First ionisation energy
- gold: 9.23 eV
- cesium: 3.89 eV
- cadmium: 8.99 eV
- Cf: 6.28 eV